Calculated properties

We ran DFT-r2SCAN on ZnInGaS4 [I-4, tetragonal] and found that its E_above_hull is 3 meV atom⁻¹, its cohesive energy is 3.50 eV atom⁻¹ and its D_calc is 3.94 g cm⁻³. We ran r2SCAN+D3(BJ) on N [P63/mmc, hexagonal] (-1% biaxial strain in the (0001) plane) and found that its calculated energy gap is 7.36 eV. Experimentally, N2 (Pa-3) has an optical gap of 8.5 eV (film, 6 K, VUV absorption). When K2Mn3Br2Cl6 [R-3m, rhombohedral] is calculated with r2SCAN+U+rVV10, the θ_CW is 0.87 K. We ran r2SCAN with HSE06 band edges on Ag on the In site (Ag(In)) in AgInW2O8 [P2/c, monoclinic] (remark: further charges may be stable) and found that its FWHM at 300 K of the luminescence from electron capture by a centre of charge -1 is 0.49 eV.